Calculated properties

anisotropic Eliashberg theory in PBEsol run on LaRuGe in P4/nmm finished: superconducting transition temperature from anisotropic Eliashberg theory = 0.9 K
VASP (PBEsol) run on CuAlO2 containing 10^16.6 Mg atoms/cm³, grown at 1080 °C, anion richness 0.6 (0 = anion-poor, 1 = anion-rich) and copper share 1 finished: base-10 logarithm of the compensating charge per cubic centimeter = 15.34
r2SCAN run on CsRuO3 in Pbcm finished: theoretical density = 4.61 g/cm3, energy of cohesion = 4.24 eV per atom
r2SCAN run on BaCaPb in P63/mmc finished: theoretical density = 5.57 g/cm3, energy above the convex hull of competing phases = 89 meV atom⁻¹, energy of cohesion = 3.01 eV per atom, DOS(E_F) = 0.08 per eV per atom
r2SCAN run on Sr4FeSnO8 in P4/mmm finished: theoretical density = 5.53 g/cm3, energy above the convex hull of competing phases = 19 meV atom⁻¹, energy of cohesion = 5.27 eV per atom, DOS(E_F) = 0.05 per eV per atom
r²SCAN+rVV10 run on Rb2SiTe4 in C2/m finished: theoretical density = 4.20 g/cm3, energy of cohesion = 3.05 eV per atom
a learned potential, quasi-harmonic to first order, on a structure that the potential relaxed and DFT didn't run on Al5Si5C6N4 in P3m1 finished: thermal expansion coefficient along the c axis at 300 K from a machine-learned potential = 2.8 ppm/°C
a test of r²SCAN+U's magnetic order (no splitting calculated) run on 2H-BaMnO3 in P63/mmc finished: average altermagnetic spin splitting (HSE06) = 0.000 eV
PBEsol run on hcp Li in P63/mmc finished: density of states within about 0.2 eV of the Fermi energy = 0.492 states/eV per atom, mean Fermi velocity ⟨v_F⟩ = 7.660 10⁵ m/s, G_Hill = 5.73 GPa, Young's modulus (Voigt–Reuss–Hill average) = 15.09 GPa, c11 = 23.26 GPa, c12 = 13.49 GPa; vs experiment: Li (bcc, Im-3m): shear modulus 4.23 GPa; Li (phase not stated): Young's modulus 11.47 GPa (83 K)
PBEsol run on La2Bi in I4/mmm finished: K_0 = 53 GPa
PBEsol run on TiTaW2 in P4mm finished: lowest optical-branch frequency at the BZ center (negative for an imaginary mode) = 110.8 1/cm, ab-plane electron-phonon resistivity at 300 K = 15.43 μΩ cm, ρ_ph(300 K) along c = 21.43 μΩ cm, dimensionless electron–phonon coupling λ_el-ph = 0.745, electronic mean free path ℓ at 300 K = 4.034 nm
GW (G0W0 from r²SCAN) run on Mg2Al2Se5 in P-3m1 finished: theoretical energy gap = 2.80 eV
Our DFT code (PBEsol) run on HfO2: polar orthorhombic HfO2 with 2 Si added, and 2 Hf and 1 O removed, in charge state +2, structure f61e4d finished: relative energy (starting structure = 0) = -0.85 eV
r2SCAN run on AlB3N4 in P-4m2, -2.25% biaxial strain in (100), no Poisson relaxation finished: theoretical energy gap = 3.67 eV
PBE run on La2PtAuZn2 in Pmc21 finished: theoretical density = 9.89 g/cm3, energy above the convex hull of competing phases = 4 meV atom⁻¹, energy of cohesion = 4.00 eV per atom, DOS(E_F) = 0.64 per eV per atom
PBE run on TlLuSI2 in Pnma finished: magnetic moment per atom = 0.00 Bohr magnetons per atom
LDA run on WC-type tungsten mononitride, at the lattice parameters of WC finished: density of states within about 0.2 eV of the Fermi energy = 0.493 states/eV per atom, mean Fermi velocity ⟨v_F⟩ = 7.126 10⁵ m/s
PBEsol run on ordered AlP0.5Sb0.5 in P3m1, external pressure of 2 GPa finished: volume change = -2.834 %
r2SCAN run on SrSiTeO6 in P312 finished: static k value = 8.7
r2SCAN run on MnRhSb in F-43m finished: theoretical density = 8.18 g/cm3, energy of cohesion = 4.20 eV per atom
r²SCAN+rVV10 run on LiInP2Se6 in P-31c finished: mean atomic volume = 24.0 A^3/atom
r²SCAN+rVV10 run on Y(OH)2Cl in P21/m finished: theoretical density = 3.76 g/cm3, energy above the convex hull of competing phases = -57 meV atom⁻¹, energy of cohesion = 5.03 eV per atom
G0W0 from r²SCAN (with r²SCAN's spin-orbit coupling added) run on CsGaSbBr7 in Cmc21 finished: theoretical direct QP gap (G₀W₀+SOC) = 4.82 eV, theoretical E_g,dir − E_g (G0W0+SOC) = 0.18 eV
r2SCAN run on Ca2Cu4Si3P in P4mm finished: formation enthalpy = -0.52 eV per atom
the learned potential PET-OMATPES, at its own relaxed structure and not DFT's run on KUVO6 in Cmcm finished: equilibrium volume predicted by a machine-learned interatomic potential = 14.78 A^3/atom, MLFF-predicted E_form after MLFF relaxation = -2.659 eV per atom, MLIP energy above competing phases (MLIP-relaxed structures) = 239 meV atom⁻¹; vs experiment: KUVO6 (P21/c): volume 15.65 Å³/atom (diffraction)
PBEsol run on Heusler LiPd2Ga finished: mean linear thermal expansion coefficient at 300 K (full QHA, PBEsol) = 16.1 ppm/°C, fraction of the positive thermal expansion canceled by negative-Grüneisen modes at 300 K (PBEsol) = 0.0 %
PBE run on Ca3Au5 in P-62m finished: mean atomic volume = 23.4 A^3/atom
PBEsol run on elpasolite dipotassium sodium aluminum hexafluoride finished: lattice parameter a = 8.118 Å, theoretical density = 3.007 g/cm3, mean distance to the closest neighbouring atom = 2.074 Å; vs experiment: a = 8.118 Å (295 K, powder X-ray diffraction), density 2.99 g/cm³ (elpasolite, given as specific gravity)
r2SCAN run on Sn2SiGeO8 in Cmmm, external pressure of 2 GPa finished: hole effective mass (harmonic mean over directions) = 1.388 m0
PBE0 run on CuFe2Sn2O6(OH)4 in P21/c finished: theoretical direct gap E_g^dir = 4.33 eV, theoretical density = 5.47 g/cm3
r2SCAN run on Sr3IrN in Cmcm, nonmagnetic calculation finished: theoretical density = 6.32 g/cm3, energy of cohesion = 3.80 eV per atom, DOS(E_F) = 0.22 per eV per atom
r2SCAN run on Ni3ZnC in Pm-3m finished: K_0 = 214 GPa